Experimental results

According to lab measurements, TaSbO4 (Pnna, 24 atoms per cell, diffraction) has a volume of the unit cell of 321 Å³.

In the laboratory, KGdS2 (R-3m, hexagonal axes, Z = 3, 303 K, diffraction) shows a volume of the unit cell of 314 Å³.

In the laboratory, YRh3C (Pm-3m, Z = 1, powder) shows a volume of the unit cell of 70 Å³.

According to lab measurements, C6H8O3N2S (P21/c, 80 atoms per cell, 295 K, diffraction) has a volume of the unit cell of 761 Å³.